Compound; Space group; System; Theory; Remark; Result; lab value
C2HfMo; R3m; -; r²SCAN+DMFT at 600 K with a fixed double counting, paramagnetic; -; "DMFT bandgap Eg in the PM phase 0.0 eV; DMFT mass enhancement 1.00; linear specific-heat coefficient γ (DMFT, per f.u.) 0.3 mJ/(mol K²); maximum instantaneous local moment along a single axis (DMFT) 1.71 Bohr magnetons; largest long-time local moment (z component, paramagnetic DMFT) 0.10 Bohr magnetons"; -
Ti4MoN4; I4/m; -; PBEsol+DMFT at 600 K with a fixed double counting, paramagnetic; -; "DMFT bandgap Eg in the PM phase 0.0 eV; DMFT mass enhancement 1.16; linear specific-heat coefficient γ (DMFT, per f.u.) 9.5 mJ/(mol K²); maximum instantaneous local moment along a single axis (DMFT) 1.73 Bohr magnetons; largest long-time local moment (z component, paramagnetic DMFT) 0.09 Bohr magnetons"; -
C3CrMn4; Cmcm; double counting: fixed, bands: pbesol, kelvin: 600; PBEsol+DMFT at 600 K with a fixed double counting, paramagnetic; -; "DMFT bandgap Eg in the PM phase 0.0 eV; DMFT mass enhancement 1.64; linear specific-heat coefficient γ (DMFT, per f.u.) 32.9 mJ/(mol K²); largest long-time local moment (z component, paramagnetic DMFT) 0.59 Bohr magnetons; maximum instantaneous local moment along a single axis (DMFT) 2.04 Bohr magnetons"; -
N7NiTi6; I4/mmm; -; PBEsol+DMFT at 600 K with a fixed double counting, paramagnetic; -; "DMFT bandgap Eg in the PM phase 0.0 eV; DMFT mass enhancement 1.86; linear specific-heat coefficient γ (DMFT, per f.u.) 30.9 mJ/(mol K²); maximum instantaneous local moment along a single axis (DMFT) 1.45 Bohr magnetons; largest long-time local moment (z component, paramagnetic DMFT) 0.92 Bohr magnetons"; -
Si2TiZr; Pmc21; double counting: fixed, bands: r2scan, kelvin: 600; r²SCAN+DMFT at 600 K with a fixed double counting, paramagnetic; -; "DMFT bandgap Eg in the PM phase 0.0 eV; DMFT mass enhancement 1.09; linear specific-heat coefficient γ (DMFT, per f.u.) 2.7 mJ/(mol K²); largest long-time local moment (z component, paramagnetic DMFT) 0.00 Bohr magnetons; maximum instantaneous local moment along a single axis (DMFT) 1.60 Bohr magnetons"; -
V2CrNi; P42/mmc; double counting: fixed, bands: pbesol, kelvin: 600; PBEsol+DMFT at 600 K with a fixed double counting, paramagnetic; -; "DMFT bandgap Eg in the PM phase 0.0 eV; DMFT mass enhancement 1.55; linear specific-heat coefficient γ (DMFT, per f.u.) 32.9 mJ/(mol K²); largest long-time local moment (z component, paramagnetic DMFT) 0.82 Bohr magnetons; maximum instantaneous local moment along a single axis (DMFT) 2.19 Bohr magnetons"; -
ThCr2Si2-type As2BaCo2; I4/mmm; double counting: fixed, kelvin: 600; r²SCAN+DMFT at 600 K with a fixed double counting, paramagnetic; -; "DMFT bandgap Eg in the PM phase 0.0 eV; DMFT mass enhancement 1.47"; As2BaCo2 (I4/mmm): band gap 0 eV (metallic, no gap)
MgMn6P4; P-6m2; -; r²SCAN+DMFT at 600 K with a fixed double counting, paramagnetic; -; "DMFT bandgap Eg in the PM phase 0.0 eV; maximum instantaneous local moment along a single axis (DMFT) 2.58 Bohr magnetons"; -
Al16Pd7Zr6; Fm-3m; -; PBEsol+DMFT at 600 K with a fixed double counting, paramagnetic; -; "DMFT bandgap Eg in the PM phase 0.0 eV; DMFT mass enhancement 1.00; linear specific-heat coefficient γ (DMFT, per f.u.) 20.9 mJ/(mol K²); equal-time local moment from DMFT 0.737 Bohr magnetons; DMFT local moment m_loc on long timescales 0.00 Bohr magnetons"; -
Mn8SiV7; Pm-3m; double counting: fixed, bands: pbesol, kelvin: 600; PBEsol+DMFT at 600 K with a fixed double counting, paramagnetic; -; "DMFT bandgap Eg in the PM phase 0.0 eV; DMFT mass enhancement 1.45; linear specific-heat coefficient γ (DMFT, per f.u.) 44.3 mJ/(mol K²); largest long-time local moment (z component, paramagnetic DMFT) 0.30 Bohr magnetons; maximum instantaneous local moment along a single axis (DMFT) 2.02 Bohr magnetons"; -
B3Fe5; I4/mcm; double counting: fixed, kelvin: 600; r²SCAN+DMFT at 600 K with a fixed double counting, paramagnetic; -; DMFT bandgap Eg in the PM phase 0.0 eV; -
PrMn2Si2; I4/mmm; -; PBEsol+DMFT at 600 K with a fixed double counting, paramagnetic; "4f levels left out; 4f moments left out"; "DMFT bandgap Eg in the PM phase 0.0 eV; maximum instantaneous local moment along a single axis (DMFT) 3.25 Bohr magnetons; largest long-time local moment (z component, paramagnetic DMFT) 2.93 Bohr magnetons"; -